Experimentally, AlP (F-43m) has a band gap of 2.52 eV. zinc-blende AlP in F-43m was studied in GW (G₀W₀@PBE), where its calculated energy gap equals 2.3 eV.

Within r2SCAN+rVV10, AgPb2BS4 in I-42m is found to have a calculated energy gap of 0.3 eV.

Be2Os(CN)6 in Immm was studied in r2SCAN, where its calculated energy gap equals 3.7 eV.

Within PBEsol, Pb₅HgSe₅Te in P3m1 is found to have a calculated energy gap of 0.0 eV.

Within PBEsol, Ti₂CN in P4/nmm (2 + 2 superlattice) is found to have a calculated energy gap of 0.0 eV.

Experiment gives unstrained AlN (P63mc) a band gap of 6.28 eV. wurtzite AlN in P63mc (+2% uniaxial strain along [11-20], other dimensions held) was studied in GW (G₀W₀@PBE), where its calculated energy gap equals 5.2 eV.

Within HSE06, Cs2PoSe3 in Cm is found to have a calculated energy gap of 2.4 eV.

In the lab, SrFeO3 (Pm-3m) shows a band gap of 0.0 eV (film, ellipsometry). SrFeO₃ in R3̄m was studied in r2SCAN, where its calculated energy gap equals 0.0 eV.

Within HSE06, Cs₂PtP₂ in C2/m is found to have a calculated energy gap of 0.0 eV.

BaH₂ in Pnma was studied in HSE06, where its calculated energy gap equals 3.8 eV.

Zn2BeSe3 in Imm2 was studied in HSE06, where its calculated energy gap equals 3.0 eV.

MnFe₆Co in P4/mmm (P4/mmm order with 100% unlike pairs) was studied in LDA, where its calculated energy gap equals 0.0 eV.

BaZn₃Ge in I4mm was studied in r2SCAN, where its calculated energy gap equals 0.0 eV.

Within PW91, B2 NiBe is found to have a calculated energy gap of 0.0 eV.

Within revTPSS, SnPbCd₂Zn₄Te₈ in Pm (+2.4% biaxial strain in the (010) plane) is found to have a calculated energy gap of 0.9 eV.

Within r2SCAN, Ga2AlPAs2 in Pm (+2% biaxial strain in the (001) plane, other dimensions held) is found to have a calculated energy gap of 1.3 eV.

Measurements on unstrained MgO (Fm-3m) find a band gap of 7.6 eV. Within HSE06, MgO in Fm-3m (-1.5% biaxial strain in the (001) plane) is found to have a calculated energy gap of 6.6 eV.

BaSi₂Se₅ in Pnma was studied in HSE06, where its calculated energy gap equals 2.1 eV.

Li₄Sc₂Si₂O₉ in P1 was studied in GW (G₀W₀@r2SCAN), where its calculated energy gap equals 7.6 eV.

Within vdW-DF3-opt2, HgPO2F2 in P-1 is found to have a calculated energy gap of 3.1 eV.

Nb3Ru2CuSn3 in Cc was studied in HSE06, where its calculated energy gap equals 0.9 eV.

In experiments on BAs (F-43m), the band gap is 1.82 eV (zincblende). cubic BAs in F4̄3m was studied in LDA, where its calculated energy gap equals 1.2 eV.

Within HSE06, HfNF in P2₁/c is found to have a calculated energy gap of 3.7 eV.

MnGeO₃ in C2/m was studied in r2SCAN+U, where its calculated energy gap equals 2.0 eV.

Li₃PS₄ in P6₃mc was studied in r2SCAN+rVV10, where its calculated energy gap equals 2.5 eV.

Ba₃WO₅Cl₂ in Amm2 was studied in GW (G₀W₀@r2SCAN), where its calculated energy gap equals 5.7 eV.

Within PBE0, AlPSe₄ in I4̄ is found to have a calculated energy gap of 2.8 eV.

CaBe₂AsP in Pnma was studied in HSE06, where its calculated energy gap equals 1.1 eV.

CsIF₆ in Fm3̄m was studied in GW (G₀W₀@r2SCAN), where its calculated energy gap equals 8.2 eV.

Experiment gives unstrained LiGaO2 (Pna21) a band gap of 5.6 eV (powder, optical band gap). Within WC, LiGaO₂ in I4₁/amd (on the lattice of LiInO2) is found to have a calculated energy gap of 1.9 eV.

La₂BeSi₃ in P6̄m2 was studied in r2SCAN, where its calculated energy gap equals 0.0 eV.

Within PBE, ordered Hf₀.₇₅Ti₀.₂₅O₂ in P4̄m2 is found to have a calculated energy gap of 2.4 eV.